At the phonons alone in PBEsol, at 300 K level, the hafnium carbide Hf2C (P-3m1) shows a mean free path of electrons at 300 K of 6.7 nm.
At the GGA-PBEsol level, the zirconium titanium nitride Zr3TiN4 (Pm-3m) shows a resistivity at 300 K of 17.2 μΩ cm.
According to PBEsol, harmonic, the lanthanum tin selenide La2SnSe4 (I-42d) (element: Sn) has a lowest optical phonon at Γ (negative if imaginary) by PBEsol of 22 cm⁻¹, a highest phonon at Γ without the LO shift by PBEsol of 169 cm⁻¹, a lowest phonon among the waves that double the cell (negative if imaginary) by PBEsol of 28 cm⁻¹, a most imaginary phonon (negative, or 0 if there is none) by PBEsol of 0 cm⁻¹, a top of the phonon spectrum by PBEsol of 195 cm⁻¹ and a mean phonon frequency by PBEsol of 107 cm⁻¹.
According to GGA-PBEsol, cubic KCaF3 has a Poisson's ratio (Hill average) of 0.283, a longitudinal speed of sound in a polycrystal of 5.792 km/s, a transverse speed of sound in a polycrystal of 3.184 km/s and an elastic Debye temperature of 410.3 K.
According to revPBE, PbGaGeH (P3m1) has a calculated band gap of 0.00 eV.
According to r²SCAN, TeO2 (P2_1) has a formation energy of -1.04 eV/atom. In experiments on TeO2 (P41212), the formation enthalpy is -322.7 kJ/mol.
According to HSE, trigonal Ge2Sb2Te5 has a calculated least direct gap of 0.63 eV. Experimentally, it has an optical gap of 0.5 eV (hexagonal).
At the r²SCAN+D3 level, the rubidium mercury chloride RbHg5Cl11 (C2/m) shows a magnetic moment of 0.00 μB/atom.
According to GGA-PBEsol, GaAl2P2Sb (P3m1) ([0001] axis strained by +3%, remaining dimensions unchanged) has a mean distance to the nearest neighbour of 2.440 Å, a shortest distance from P to its first shell of neighbours of 2.392 Å and a longest distance from P to its first shell of neighbours of 2.443 Å.
According to GGA-PBE, GdAuSn intermetallic (P6_3mc) has a volume of 24.4 Å³/atom.
According to HSEsol, the rubidium copper indium bromide Rb2CuInBr6 (P2_1) has a calculated least direct gap of 2.85 eV, a density of 4.25 g/cm³ and an energy above competing phases of 13 meV/atom.
According to HSE, TlOF (Imm2) has a calculated band gap of 1.04 eV.